{"compound": "Sr2GaTaO6", "space_group": "I4/m", "system": "Ta vacancy, in the growth that favours it most", "method": "r²SCAN with HSE06 band edges", "formation energy in the -4 charge state with the Fermi level at the valence band maximum [eV]": 13.95, "formation energy in the -5 charge state with the Fermi level at the valence band maximum [eV]": 15.93}
{"compound": "BiMnSe2I", "space_group": "C2/m", "system": "at 300 K", "method": "r²SCAN+rVV10", "upper cut-off frequency enclosing 50% of the integrated spectral thermal conductivity κ(ω) [1/cm]": 31, "upper cut-off frequency enclosing 90% of the integrated spectral thermal conductivity κ(ω) [1/cm]": 106}
{"compound": "Ga2Rh2MgSc", "space_group": "#164", "method": "r2SCAN meta-GGA", "N(E_F) [per eV per atom]": 0.25}
{"compound": "Bi2Pd3As", "space_group": "#36", "method": "r2SCAN meta-GGA", "DOS at E_F with SOC [per eV per atom]": 0.41}
{"compound": "Ba2TlSbO6", "space_group": "#225", "method": "r2SCAN meta-GGA", "band-gap shift per unit pressure [meV/GPa]": 84.6, "computed dE_g/d ln V [eV]": -11.3, "computed volume deformation potential of the minimum direct band gap [eV]": -11.3, "inverse volume compressibility [GPa]": 133}
{"compound": "Cu2Ni7", "space_group": "#189", "system": "neutral Ni on the Cu site, supercell size: 27 atoms", "method": "r2SCAN meta-GGA", "average outward relaxation of the first-neighbor shell around the defect [Å]": -0.016, "largest host-atom relaxation distance [Å]": 0.021}
{"compound": "Fe2YBr8", "space_group": "#8", "method": "r²SCAN+U+rVV10", "magnetic moment [Bohr magnetons per atom]": 0.00}
{"compound": "V2TaHfGe2", "space_group": "#99", "method": "r2SCAN meta-GGA", "DOS at E_F with SOC [per eV per atom]": 0.36}
{"compound": "amorphous MgO-doped Al2O3 (24.6 mol% MgO)", "method": "r²SCAN+rVV10", "remark": "a learned potential made the glass", "ε_∞": 2.83, "total static dielectric constant": 8.71}
{"compound": "SmRh2", "space_group": "Fd-3m", "method": "r2SCAN meta-GGA", "average net Bader charge per Sm atom [e]": 1.47, "average net Bader charge per Rh atom [e]": -0.73}
{"compound": "Eu2TeBr2", "space_group": "#166", "method": "r²SCAN+rVV10", "magnitude of the Eu spin magnetic moment with spin-orbit coupling [Bohr magnetons]": 6.85, "net spin moment with SOC [μB per formula unit]": 13.96}
{"compound": "Zn2CdMgSe4", "space_group": "#121", "method": "r²SCAN + spin-orbit coupling", "depth of the split-off band below the valence-band maximum [eV]": 0.37, "SOC-induced valence-band spin splitting [meV]": 0.00, "conduction band spin-splitting energy [meV]": 0.00}
{"compound": "InCdPS", "space_group": "#160", "system": "+2.4% strain applied along the [0001] axis", "method": "r2SCAN meta-GGA", "E(ε) − E(0) [meV per atom]": 4.092, "uniaxial stress (tension positive) [GPa]": 2.254}
{"compound": "Rb2P3", "space_group": "#70", "method": "r²SCAN+rVV10", "atomic volume [Å³ per atom]": 31.3, "expt.": "Rb2P3 (Fmmm): volume = 31.77 Å³/atom (diffraction)"}
{"compound": "Zr2Si", "space_group": "#140", "system": "absolute temperature 300 K", "method": "r2SCAN meta-GGA", "remark": "metallic, and in good metals electrons carry most of the heat; the lattice part leaves out scattering by electrons, so may be too high", "electronic thermal conductivity LσT at room temperature (Wiedemann–Franz) [W/mK]": 36, "lattice thermal conductivity [W/mK]": 33, "lattice thermal conductivity without isotope scattering [W/mK]": 37, "lattice thermal conductivity including grain-boundary scattering (100 nm grains) [W/mK]": 13, "lattice heat diffusivity [mm²/s]": 17, "volumetric heat capacity at constant volume [MJ/(m³ K)]": 1.95, "mode-heat-capacity-weighted average anharmonic linewidth as a percentage of frequency": 0.42}
{"compound": "CoSb3P6O24", "space_group": "#1", "method": "r²SCAN+U", "number of electrons in occupied 3p states per P atom": 1.1, "centroid of the occupied P 3p PDOS (E_VBM = 0) [eV]": -5.42, "number of electrons in occupied 2p states per O atom": 5.1, "centroid of the occupied O 2p PDOS (E_VBM = 0) [eV]": -3.08}
{"compound": "PbH3BrClF", "space_group": "#62", "method": "TASK", "computed bandgap [eV]": 3.43}
{"compound": "Co7Na4O14", "space_group": "#174", "method": "HSE06 hybrid DFT", "computed smallest direct band-gap energy E_g,dir [eV]": 2.37}
{"compound": "Co(NH3)6(SeCN)Cl2", "space_group": "#12", "method": "r²SCAN+rVV10", "m_h* along b [m0]": 1.8, "hole effective mass along a [m0]": 6.1}
{"compound": "Fr2TlInBr6", "space_group": "Fm-3m", "method": "PBEsol+D3(BJ)-ATM+SOC", "E_form [eV/atom]": -1.45}
{"compound": "GaZnAsS", "space_group": "#160", "method": "HSE06 + spin-orbit coupling", "undoped Seebeck coefficient at 900 K in the density-of-states scattering model [μV/K]": -958}
{"compound": "InSrAsO", "space_group": "#186", "method": "r²SCAN + spin-orbit coupling", "intrinsic carrier density at 900 K [cm^-3]": 6e+15}
{"compound": "YCo4B", "space_group": "P6/mmm", "method": "r2SCAN meta-GGA", "normalized volume derivative of the magnetic moment, (V/M)(dM/dV)": 1.33, "inverse volume compressibility [GPa]": 164}
{"compound": "Y8Te3Se3S", "space_group": "#166", "method": "r²SCAN+rVV10", "L* (CIELAB colour)": 74, "a* (CIELAB colour)": 1, "CIELAB yellow-blue coordinate b*": 10, "CIELAB chroma C*": 10}
{"compound": "ZnCdSSe", "space_group": "#115", "system": "constrained to the MgZnSSe lattice", "method": "HSE06 hybrid DFT", "computed smallest direct gap [eV]": 2.256, "expt.": "Cd0.5Zn0.5S0.5Se0.5 (wurtzite, P63mc): band gap = 2.45 eV (film, 300 K, optical transmission)"}
{"compound": "VNb2Ra3O9", "space_group": "#164", "method": "r2SCAN meta-GGA", "paramagnetic Curie–Weiss temperature [K]": -283}
{"compound": "InNaTe2(100) surface", "space_group": "#140", "method": "r2SCAN meta-GGA", "remark": "on (100), C next to In, H to Te", "dissociation barrier of adsorbed CH4 (r2SCAN) [eV]": 2.49, "activation barrier E_a for dissociative adsorption of CH4(g) calculated with the r2SCAN functional [eV]": 2.405, "r2SCAN dissociative adsorption energy of CH4 (adjacent fragments) [eV]": 1.76, "transition-state energy E_TS for dissociative adsorption of CH4 (r²SCAN) [eV]": 2.41}
{"compound": "Cmcm CaTi2O4(001) on Fm-3m Au(111)", "method": "r²SCAN+rVV10", "interfacial work of separation [J m⁻²]": 2.04, "minimum atom–atom distance between film and substrate [Å]": 2.87, "Φ(CaTi2O4) − Φ(Au) [eV]": -2.59}
{"compound": "Pu2UCs3Se6", "space_group": "#12", "method": "r²SCAN+rVV10", "energy above hull (E_hull) [meV per atom]": 0.0, "crystal binding energy relative to isolated atoms [eV/atom]": 4.43, "mass per unit volume [g/cc]": 6.55}
{"compound": "V2ZrS3Se3", "space_group": "#156", "method": "r2SCAN meta-GGA", "remark": "doubtful: it includes the strain energy of another functional's geometry", "E_form [eV/atom]": -1.16}
{"compound": "K2CaCdBi2", "space_group": "P-4m2", "method": "PET-MAD-S 1.6 (machine-learned potential)", "atomic volume [Å³ per atom]": 36.5}
{"compound": "Ga2AlPd2Y", "space_group": "#164", "method": "r²SCAN+SOC", "atomic volume [Å³ per atom]": 17.7}